Computed values

Sn₂InKS₆ in C2/m, #12 by G0W0 with spin-orbit coupling -> calculated bandgap energy 3.07 eV [measured: Sn2InKS6 (layered SnS2-derived, trigonal, R-3m): band gap = 2.17 eV (powder, 300 K, UV-Vis diffuse reflectance)]
Sn₂BF₄Cl₃ in P31m, #157 by DFT-HSE06 -> calculated bandgap energy 3.54 eV